First-principles data

tetragonal Na$_2$LiAsSe$_4$ (I$\bar{4}$); DD-r2SCANH; onset of strong absorption (10 per μm) 3.532 eV; reflectance at 589 nm 16.11 %; refractive index at 589 nm 2.341; extinction coefficient at 589 nm 0.000; refractive index at 193 nm 2.279; extinction coefficient at 193 nm 1.514
LiAlTe2O8 (C2/m); r2SCAN+D3(BJ); volume 12.1 Å³/atom
tetragonal YbCu$_4$Ga$_8$ intermetallic (I4/mmm); r2SCAN; mean interband ε2 from 800 to 2500 nm 64
tetragonal BaAgIn$_3$ intermetallic (I4mm); r2SCAN; absorption of a small sphere in water (400 to 700 nm) 17 μm²/μm³; absorption of a small sphere in water (700 to 1350 nm) 5.7 μm²/μm³
orthorhombic CaFeAl$_4$ intermetallic (Pmma); r2SCAN; states at the Fermi level 0.29 per eV per atom
vulcanite CuTe (Pmmn), +4.5% biaxial strain in the (001) plane; HSE06+D3(BJ); lowest optical phonon at the zone centre (negative if imaginary) 71.64 cm⁻¹
monoclinic Cd$_4$GeSiO$_8$ (P2/m), neutral antisite Si on the Cd sublattice (site 1 of 2), 28-atom cell, from the pure elements; MACE-MPA-0 (machine-learned potential); formation energy -1.28 eV
tetragonal LiGeBO$_4$ (I$\bar{4}$), Ge vacancy defect; r2SCAN with HSE06 band edges; zero phonon line (hole capture at charge -1) 3.54 eV; relaxation energy (hole capture at charge -1) 2.55 eV; emission peak if radiative (hole capture at charge -1) 0.99 eV; emission width at 300 K (hole capture at charge -1) 0.90 eV
orthorhombic silver zinc indium telluride (AgZnInTe$_3$) (C222$_1$), (110) surface; r2SCAN+rVV10; surface energy 0.47 J/m2
Mn3NiMgO8 (R-3m); r2SCAN+U (remark: without LO-TO splitting); highest zone-center phonon frequency 624 cm-1
hexagonal Hf$_3$NiPdAuAl$_3$ (P$\bar{6}$); r2SCAN; field gradient Vzz (Hf) -8.71 ×10²¹ V/m²; quadrupole coupling size (Hf) 710 MHz; highest NQR line (Hf) 147 MHz; field gradient Vzz (Ni) 0.34 ×10²¹ V/m²; field gradient's asymmetry (Ni) 0.00
Ba2U(SH)S4 (Cmc21); r2SCAN+rVV10; volume 25.4 Å³/atom
orthorhombic Bi$_2$SiO$_5$ (Cmc2$_1$); r2SCAN; largest Pockels coefficient 10.6 pm/V; largest n3r 110 pm/V; largest n3r over the permittivity along the field 2.60 pm/V
CaO6I2 (C2/c); r2SCAN+rVV10; volume 15.1 Å³/atom; vs observed: CaO6I2 (P21/c): volume 15.66 Å³/atom (diffraction)
orthorhombic Mn$_3$Co intermetallic (Immm); PBEsol; volume 10.6 Å³/atom
rhombohedral In(IO$_3$)$_3$ (R$\bar{3}$); HSE06; calculated layer band gap 5.11 eV